triclinic ordered Ir2Te1.25S1.75 (#1), ε_biax = +1.2% in the (001) plane
functional: r²SCAN
volume: 19.2 Å³/atom

Fe4Si3Ge3 (C222), -0.75% uniaxial strain along [001]
functional: GGA-PBEsol
volume: 12.4 Å³/atom

rhombohedral Ag3In2(PO4)3 (#167)
functional: HSE
volume: 14.0 Å³/atom

hexagonal Ca4Tm9O8H4F15 (#186)
functional: r²SCAN
volume: 12.3 Å³/atom

hexagonal Ho3Zr2Sn3 (#193)
functional: r²SCAN
volume: 25.5 Å³/atom

monoclinic RhZn2Ga (#11), ε_biax = -0.5% in the (001) plane
functional: GGA-PBEsol
volume: 13.8 Å³/atom

tetragonal FeCo4 (#87)
functional: r²SCAN
volume: 11.1 Å³/atom

tetragonal CsMnP (#129)
functional: r²SCAN+rVV10
volume: 26.3 Å³/atom
measured: volume = 26.67 Å³/atom (diffraction)